{"compound": "CsIrSe₂", "space_group": "R3m", "method": "PBE", "mean atomic volume [Å³ per atom]": 26.1}
{"compound": "gray tin (elemental tin)", "system": "uniaxial strain ∥ [111]: +1%", "observed": "unstrained Sn (Fd-3m): volume 34.19 Å³/atom (diffraction)", "method": "PBE", "mean atomic volume [Å³ per atom]": 37.5}
{"compound": "NaAsSe₂", "space_group": "P2/c", "observed": "NaAsSe2 (Pc): volume 25.47 Å³/atom (100 K, diffraction)", "method": "r2SCAN", "mean atomic volume [Å³ per atom]": 24.5}
{"compound": "AlBP₂", "space_group": "R3m", "system": "(11-20) biaxial strain, ε = -0.5%", "method": "PBEsol", "mean atomic volume [Å³ per atom]": 15.7}
{"compound": "NaCl (table salt)", "observed": "volume 21.99 Å³/atom (293 K, diffraction)", "method": "r2SCAN", "mean atomic volume [Å³ per atom]": 21.7}
{"compound": "ZrWC₂", "space_group": "P6₃/mmc", "method": "r2SCAN", "mean atomic volume [Å³ per atom]": 11.5}
{"compound": "Hg2GeF6", "space_group": "C2/m", "method": "PBE0", "mean atomic volume [Å³ per atom]": 17.8}
{"compound": "Al₃InGa₂As₆", "space_group": "P1", "method": "PBEsol", "mean atomic volume [Å³ per atom]": 23.6}
{"compound": "U₂CN₂", "space_group": "P-3m1", "method": "r2SCAN", "mean atomic volume [Å³ per atom]": 13.9}
{"compound": "CuInP₂Se₆ (copper indium selenophosphate)", "space_group": "P31c", "method": "r²SCAN+rVV10", "mean atomic volume [Å³ per atom]": 24.1}
{"compound": "wurtzite BeO", "space_group": "P63mc", "observed": "volume 6.90 Å³/atom (diffraction)", "method": "PBEsol", "mean atomic volume [Å³ per atom]": 6.9}
{"compound": "SrCuGe", "space_group": "P6₃/mmc", "method": "r2SCAN", "mean atomic volume [Å³ per atom]": 23.4}
{"compound": "zinc-blende boron monoarsenide", "system": "uniaxial strain ∥ [001]: +1.6%", "observed": "unstrained BAs (F-43m): volume 13.63 Å³/atom (diffraction)", "method": "LDA", "mean atomic volume [Å³ per atom]": 13.5}
{"compound": "Ce3Ni2B2N3", "space_group": "I4/mmm", "system": "no spin", "observed": "Ce3Ni2B2N3 (I4/mmm): volume 13.01 Å³/atom (diffraction)", "method": "r2SCAN", "mean atomic volume [Å³ per atom]": 12.8}
{"compound": "La₂RhAuSn₂", "space_group": "P2₁/m", "method": "r2SCAN", "mean atomic volume [Å³ per atom]": 24.7}
{"compound": "Pb₃Si₃N₈", "space_group": "R3", "method": "PET-OMat-S (machine-learned potential)", "mean atomic volume [Å³ per atom]": 13.2}
{"compound": "TiWRuAg", "space_group": "P4mm", "method": "MACE-MPA-0 (machine-learned potential)", "remark": "doubtful: it relaxed to a cell whose proportions differ from the given one's by over 8%", "mean atomic volume [Å³ per atom]": 15.8}
{"compound": "Al4As3Sb", "space_group": "I-42m", "method": "PET-OMAD-S (machine-learned potential)", "mean atomic volume [Å³ per atom]": 24.3}
{"compound": "InBNP", "space_group": "R3m", "method": "PET-OMAD-S (machine-learned potential)", "mean atomic volume [Å³ per atom]": 13.7}
{"compound": "orthorhombic BaF2", "space_group": "Pnma", "observed": "BaF2 (Fm-3m): volume 19.86 Å³/atom (diffraction)", "method": "PBE0", "mean atomic volume [Å³ per atom]": 18.1}
{"compound": "K₂Te (dipotassium telluride)", "space_group": "Fm-3m", "system": "under an applied pressure of 4.5 GPa", "observed": "K2Te (Fm-3m) at ambient pressure: volume 45.15 Å³/atom (diffraction)", "method": "LDA", "mean atomic volume [Å³ per atom]": 34.6}
{"compound": "LiInSe₂ (LISe)", "space_group": "R-3m", "method": "PBEsol", "mean atomic volume [Å³ per atom]": 21.1}
{"compound": "MgRh2Sn", "space_group": "Fm-3m", "method": "PBEsol", "mean atomic volume [Å³ per atom]": 15.3}
{"compound": "NpIr2Sn2", "space_group": "P4/nmm", "method": "r2SCAN", "mean atomic volume [Å³ per atom]": 21.3}
{"compound": "MoTiN₂", "space_group": "R3m", "method": "PBEsol", "mean atomic volume [Å³ per atom]": 11.7}
{"compound": "Cs2HgNiCl6", "space_group": "Fm-3m", "method": "r²SCAN+rVV10", "mean atomic volume [Å³ per atom]": 26.2}
{"compound": "Tl₂CuBeF₆", "space_group": "Cmcm", "method": "r2SCAN", "mean atomic volume [Å³ per atom]": 15.6}
{"compound": "NaInSn6", "space_group": "Fm-3m", "method": "r2SCAN", "mean atomic volume [Å³ per atom]": 26.7}
{"compound": "NiCu₃", "space_group": "Pm-3m", "method": "r2SCAN", "mean atomic volume [Å³ per atom]": 11.2}
{"compound": "TlSbTe2", "space_group": "R-3m", "observed": "volume 32.93 Å³/atom (diffraction)", "method": "r²SCAN+rVV10", "mean atomic volume [Å³ per atom]": 33.4}
{"compound": "K₂LiFeH₆", "space_group": "Fm-3m", "method": "r2SCAN", "mean atomic volume [Å³ per atom]": 11.4}
{"compound": "titanium tin carbide MAX phase", "method": "PBEsol", "mean atomic volume [Å³ per atom]": 14.6}